Rb6HgSe4 in P6_3mc | r²SCAN+rVV10 | shear modulus μ: 8.4 GPa | Young's modulus of elasticity: 22.0 GPa | Poisson coefficient: 0.31 | volumetric mass density: 4.23 g/cm³ | K: 18.5 GPa | universal elastic anisotropy index: 0.56; vs measured: density 4.19 g/cm³ (hexagonal, directly measured density)
cesium magnesium iodide in P6_3/mmc | r²SCAN+rVV10 | shear modulus μ: 5 GPa | Young's modulus of elasticity: 13 GPa
AuAlTe2 in Ibam | r²SCAN+rVV10 | shear modulus μ: 15.0 GPa | Young's modulus of elasticity: 37.1 GPa | Poisson coefficient: 0.24 | volumetric mass density: 6.80 g/cm³ | K: 20.1 GPa | universal elastic anisotropy index: 1.5
FeCuAl2 in P4/mmm | r2SCAN | shear modulus μ: 93 GPa | Young's modulus of elasticity: 228 GPa
Bi2PoTeSe in R-3m | r²SCAN+rVV10 | shear modulus μ: 19 GPa | Young's modulus of elasticity: 47 GPa
PrZn2Al2 in I4/mmm | r2SCAN | shear modulus μ: 56.2 GPa | Young's modulus of elasticity: 138 GPa | Poisson coefficient: 0.23 | volumetric mass density: 5.63 g/cm³ | K: 84.4 GPa | universal elastic anisotropy index: 0.48
SmZnGa in P6_3/mmc | r2SCAN | shear modulus μ: 59.2 GPa | Young's modulus of elasticity: 141 GPa | Poisson coefficient: 0.19 | volumetric mass density: 7.49 g/cm³ | K: 74.5 GPa | universal elastic anisotropy index: 0.48
CaCoIn6 in P4/mmm | r2SCAN | shear modulus μ: 22.9 GPa | Young's modulus of elasticity: 60.0 GPa | Poisson coefficient: 0.31 | volumetric mass density: 6.74 g/cm³ | K: 53.0 GPa | universal elastic anisotropy index: 0.35
Rh4Pt5Cu in P4/mmm | r2SCAN | shear modulus μ: 107 GPa | Young's modulus of elasticity: 279 GPa | Poisson coefficient: 0.31 | volumetric mass density: 16.8 g/cm³ | K: 246 GPa | universal elastic anisotropy index: 0.33
YAuAl4Si2 in R-3m | r2SCAN | shear modulus μ: 55.4 GPa | Young's modulus of elasticity: 139 GPa | Poisson coefficient: 0.26 | volumetric mass density: 4.82 g/cm³ | K: 94.6 GPa | universal elastic anisotropy index: 0.25
Ni5Pt7 in Pmm2 | r2SCAN | shear modulus μ: 92.6 GPa | Young's modulus of elasticity: 244 GPa | Poisson coefficient: 0.32 | volumetric mass density: 16.8 g/cm³ | K: 225 GPa | universal elastic anisotropy index: 0.47
lutetium pyrosilicate in P4_32_12 | r2SCAN | shear modulus μ: 82 GPa | Young's modulus of elasticity: 212 GPa; vs measured: Lu2Si2O7 (beta (type C), C2/m): Young's modulus 198 GPa (ceramic, 300 K, nanoindentation)
Zr3Mn3Ge2Si in P-62m | r2SCAN | shear modulus μ: 83.7 GPa | Young's modulus of elasticity: 205 GPa | Poisson coefficient: 0.22 | volumetric mass density: 6.73 g/cm³ | K: 124 GPa | universal elastic anisotropy index: 0.27
merenskyite (palladium ditelluride) | PBEsol | shear modulus μ: 30 GPa | Young's modulus of elasticity: 79 GPa
niobium oxide diiodide in C2 | r²SCAN+rVV10 | shear modulus μ: 20.4 GPa | Young's modulus of elasticity: 49.9 GPa | Poisson coefficient: 0.22 | volumetric mass density: 5.55 g/cm³ | K: 23.7 GPa | universal elastic anisotropy index: 2.7
Ni3PtO6 in R3 | r²SCAN+U | shear modulus μ: 82.1 GPa | Young's modulus of elasticity: 216 GPa | Poisson coefficient: 0.32 | volumetric mass density: 7.84 g/cm³ | K: 194 GPa | universal elastic anisotropy index: 0.05
Y8AsP4S3 in R-3m | r2SCAN | shear modulus μ: 63.2 GPa | Young's modulus of elasticity: 154 GPa | Poisson coefficient: 0.22 | volumetric mass density: 4.64 g/cm³ | K: 91.4 GPa | universal elastic anisotropy index: 0.50
BaCu2GaS4 in I-42m | r2SCAN | shear modulus μ: 22.3 GPa | Young's modulus of elasticity: 60.0 GPa | Poisson coefficient: 0.34 | volumetric mass density: 4.54 g/cm³ | K: 60.0 GPa | universal elastic anisotropy index: 0.66
C4H6N4 in C2/c | r²SCAN+rVV10 | shear modulus μ: 5.0 GPa | Young's modulus of elasticity: 13.6 GPa | Poisson coefficient: 0.37 | volumetric mass density: 1.55 g/cm³ | K: 14.0 GPa | universal elastic anisotropy index: 4.1
Pd3CuIn2 in P4/mmm | r2SCAN | shear modulus μ: 25.2 GPa | Young's modulus of elasticity: 71.5 GPa | Poisson coefficient: 0.42 | volumetric mass density: 10.6 g/cm³ | K: 144 GPa | universal elastic anisotropy index: 22
Ba2AgZn in Amm2 | r2SCAN | shear modulus μ: 6.2 GPa | Young's modulus of elasticity: 16.9 GPa | Poisson coefficient: 0.36 | volumetric mass density: 5.16 g/cm³ | K: 18.6 GPa | universal elastic anisotropy index: 1.8
diamond cubic tin | r2SCAN | shear modulus μ: 25.7 GPa | Young's modulus of elasticity: 64.4 GPa | Poisson coefficient: 0.25 | volumetric mass density: 5.57 g/cm³ | K: 42.9 GPa | universal elastic anisotropy index: 0.44; vs measured: density 5.75 g/cm³ (grey tin, 293 K), bulk modulus 42.6 GPa (α (diamond cubic)); Sn (I41/amd): shear modulus 18 GPa (cast), Young's modulus 55 GPa (298 K); Sn (tetragonal, I41/amd): Poisson's ratio 0.33 (298 K)
BaCa2Ge3O9 in P-1 | r2SCAN | shear modulus μ: 38.4 GPa | Young's modulus of elasticity: 99.1 GPa | Poisson coefficient: 0.29 | volumetric mass density: 4.48 g/cm³ | K: 79.0 GPa | universal elastic anisotropy index: 0.33
SrIr4B4 in P4_2/n | r2SCAN | shear modulus μ: 86.1 GPa | Young's modulus of elasticity: 230 GPa | Poisson coefficient: 0.33 | volumetric mass density: 12.8 g/cm³ | K: 226 GPa | universal elastic anisotropy index: 0.32
Ni4GeSi3 in P2_1/m | r2SCAN | shear modulus μ: 84.4 GPa | Young's modulus of elasticity: 218 GPa | Poisson coefficient: 0.29 | volumetric mass density: 6.64 g/cm³ | K: 171 GPa | universal elastic anisotropy index: 1.7
Ba8PdAg2Au in P2/m | r2SCAN | shear modulus μ: 6.7 GPa | Young's modulus of elasticity: 17.4 GPa | Poisson coefficient: 0.31 | volumetric mass density: 4.53 g/cm³ | K: 14.9 GPa | universal elastic anisotropy index: 0.37
VNiGa in P63/mmc | r2SCAN | shear modulus μ: 75.2 GPa | Young's modulus of elasticity: 194 GPa | Poisson coefficient: 0.29 | volumetric mass density: 7.75 g/cm³ | K: 155 GPa | universal elastic anisotropy index: 0.31
Sr2PbO4-type cadmium orthostannate | r2SCAN | shear modulus μ: 52.7 GPa | Young's modulus of elasticity: 142 GPa | Poisson coefficient: 0.35 | volumetric mass density: 7.62 g/cm³ | K: 154 GPa | universal elastic anisotropy index: 0.98
Al7O2F17 in C2/c | r2SCAN | shear modulus μ: 55 GPa | Young's modulus of elasticity: 117 GPa
Sc2Pd9Cu in P4/mmm | r2SCAN | shear modulus μ: 52.7 GPa | Young's modulus of elasticity: 143 GPa | Poisson coefficient: 0.35 | volumetric mass density: 10.1 g/cm³ | K: 164 GPa | universal elastic anisotropy index: 1.6
Sc3MgN in C2/m | r2SCAN | shear modulus μ: 40.6 GPa | Young's modulus of elasticity: 103 GPa | Poisson coefficient: 0.27 | volumetric mass density: 3.03 g/cm³ | K: 74.0 GPa | universal elastic anisotropy index: 2.8
HgGa2Se3 in P2_1/m | r2SCAN | shear modulus μ: 6 GPa | Young's modulus of elasticity: 14 GPa